Calculated properties

Crystal & Symmetry & System & Method & Remark & Result & observed \\
\hline
rhombohedral Li2O6TeZr & R3 & neutral O vacancy, oxygen chemical potential at its upper limit & r²SCAN & - & E_form 3.12 eV & - \\
trigonal CdS5Zn4 & P3m1 & - & r²SCAN & - & electronic part of the relative permittivity (εel) 5.43; ε0 − ε∞ 3.21; optical refractive index 2.33; birefringence δ 0.044; below-gap reflectance 0.159; electronic contribution to the polarizability 29.4 Å³ per formula unit & Cd0.2Zn0.8S (alloy): electronic permittivity = 5.1 (infrared reflection) \\
RbGe3TaO9 & P-6c2 & - & r²SCAN & without LO-TO splitting & highest phonon wavenumber at q = 0 (without LO–TO splitting) 991 cm^-1 & highest zone-centre phonon = 983 cm⁻¹ (powder, Raman) \\
Ir2VGa & P4/mmm & - & r²SCAN & - & principal component of the electric field gradient at the vanadium site 0.79 ×10²¹ V/m²; V quadrupolar asymmetry parameter ηQ 0.34; absolute value of the nuclear quadrupole coupling constant of vanadium 0.998 MHz; max. NQR freq. (V) 0.211 MHz; principal component of the electric field gradient at the gallium site -2.88 ×10²¹ V/m²; Ga quadrupolar asymmetry parameter ηQ 0.02 & - \\